Computed values

orthorhombic ordered NiHg₀.₅Cd₀.₅ (space group Fdd2, No. 43) by r2SCAN => cell volume per atom 15.4 A^3/atom
monoclinic ordered InP₀.₆As₀.₂Sb₀.₂ (space group Cm, No. 8), biaxial ε_∥ = +1.5%, (001) plane by r2SCAN => cell volume per atom 28.4 A^3/atom
hcp Fe (space group P63/mmc) by PET-OMAD-S (machine-learned potential) => cell volume per atom 9.8 A^3/atom [expt.: Fe (Im-3m): volume 11.73 Å³/atom (diffraction)]
gray As, biaxial ε_∥ = +1.2%, (0001) plane by PBEsol+D3(BJ) => cell volume per atom 20.1 A^3/atom [expt.: unstrained As (R-3m): volume 21.52 Å³/atom (299 K, diffraction)]
tetragonal MgRh₂W (space group I4/mmm, No. 139) by r2SCAN => cell volume per atom 14.7 A^3/atom
tetragonal ordered Rb₀.₅Na₀.₅LiTe (space group P4mm, No. 99) by PBEsol => cell volume per atom 29.4 A^3/atom
Ba3Ga(BO3)3 (space group R-3) by r2SCAN => cell volume per atom 13.1 A^3/atom
Mg3PtSn (space group C2/m) by r2SCAN => cell volume per atom 20.8 A^3/atom